hybrid DFT (HSE06) gives MoPbRbF6 (Imma) a theoretical minimum direct energy gap of 3.22 eV.
hybrid DFT (HSE06) gives VNpRbO6 (C2) a theoretical minimum direct energy gap of 3.61 eV.
hybrid DFT (HSE06) predicts that TbNd2Rb3S6 (C2/m) (remark: 4f levels left out) has a theoretical minimum direct energy gap of 3.46 eV.
hybrid DFT (HSE06) predicts that Ag2CdSnTe4 (I-42m) has a theoretical minimum direct energy gap of 0.59 eV, a theoretical band-gap energy (incl. SOC) of 0.35 eV and a theoretical minimum direct band gap with spin-orbit coupling of 0.35 eV.
hybrid DFT (HSE06) gives AuNdO3 (Pbcm) (remark: 4f levels left out) a theoretical minimum direct energy gap of 3.59 eV, a theoretical band-gap energy (incl. SOC) of 3.53 eV and a theoretical minimum direct band gap with spin-orbit coupling of 3.53 eV.
r²SCAN+U predicts that KVP2O7 (P21/c) has a theoretical minimum direct energy gap of 1.53 eV.
hybrid DFT (HSE06) gives C11H9NO4 (P-1) a theoretical minimum direct energy gap of 3.00 eV and a theoretical band-gap energy (incl. SOC) of 3.00 eV.
DFT (r2SCAN) predicts that wolframite-type magnesium wolframate has a theoretical minimum direct energy gap of 3.88 eV and a theoretical band-gap energy (incl. SOC) of 3.78 eV. When it is measured, the band gap is 4.06 eV (wolframite, monoclinic) and the band gap is 4.06 eV (wolframite, direct, optical absorption).
GW (G0W0 from r²SCAN) gives Ca2MgC3O9 (P31c) a theoretical minimum direct energy gap of 9.06 eV, a spectral weight of the quasiparticle peak at the VBM of 0.80 and a quasi-particle pole strength at the conduction band bottom of 0.85.
hybrid DFT (HSE06) predicts that In6Ca4O13 (Iba2) has a theoretical minimum direct energy gap of 2.10 eV, a theoretical density of 5.45 g/cm³ and a formation energy with respect to competing phases of 99 meV/atom.
r²SCAN+rVV10 gives C16H18 (C2/c) a theoretical minimum direct energy gap of 4.18 eV.
hybrid DFT (HSE06) gives Np2CuLiO2Te2 (P-4m2) a theoretical minimum direct energy gap of 2.40 eV.
hybrid DFT (HSE06) gives V2GaO6 (Cm) a theoretical minimum direct energy gap of 3.19 eV, a theoretical density of 3.36 g/cm³ and a formation energy with respect to competing phases of 41 meV/atom.
hybrid DFT (HSE06) predicts that In2MgCu2S5 (Cm) has a theoretical minimum direct energy gap of 1.29 eV and a theoretical band-gap energy (incl. SOC) of 1.29 eV.
hybrid DFT (HSE06) gives C25H20N2O8 (P1) a theoretical minimum direct energy gap of 2.65 eV and a theoretical band-gap energy (incl. SOC) of 2.65 eV.
hybrid DFT (HSE06) gives ordered Sr0.75Ca0.25O (Pm-3m) a theoretical minimum direct energy gap of 4.86 eV and a theoretical band-gap energy (incl. SOC) of 4.83 eV.
hybrid DFT (HSE06) gives ordered Ta1.8Nb0.2O5 (I-4) a theoretical minimum direct energy gap of 4.43 eV, a theoretical band-gap energy (incl. SOC) of 4.36 eV and a theoretical minimum direct band gap with spin-orbit coupling of 4.41 eV.
hybrid DFT (HSE06) predicts that C10H16Cu3N10Zn (P-1) has a theoretical minimum direct energy gap of 3.75 eV.
DFT (r2SCAN) predicts that chalcopyrite zinc germanium diphosphide (I-42d) has a theoretical minimum direct energy gap of 1.63 eV. Experiment gives it a smallest direct gap of 2.37 eV (chalcopyrite, 300 K, A transition, pseudodirect material).
hybrid DFT (HSE06) gives low clinoferrosilite (iron(II) metasilicate) a theoretical minimum direct energy gap of 3.25 eV.
hybrid DFT (HSE06) gives CaCu2SiSe4 (I-42m) a theoretical minimum direct energy gap of 2.57 eV.
hybrid DFT (HSE06) gives BiCdO2Cl (P21/m) a theoretical minimum direct energy gap of 4.29 eV, a theoretical band-gap energy (incl. SOC) of 4.06 eV and a theoretical minimum direct band gap with spin-orbit coupling of 4.19 eV.
r²SCAN+rVV10 gives Sc2CeRb2S6 (C2/m) a theoretical minimum direct energy gap of 1.40 eV.
r²SCAN+rVV10 gives Rb2Cs2OCl2 (I4/mmm) a theoretical minimum direct energy gap of 1.16 eV.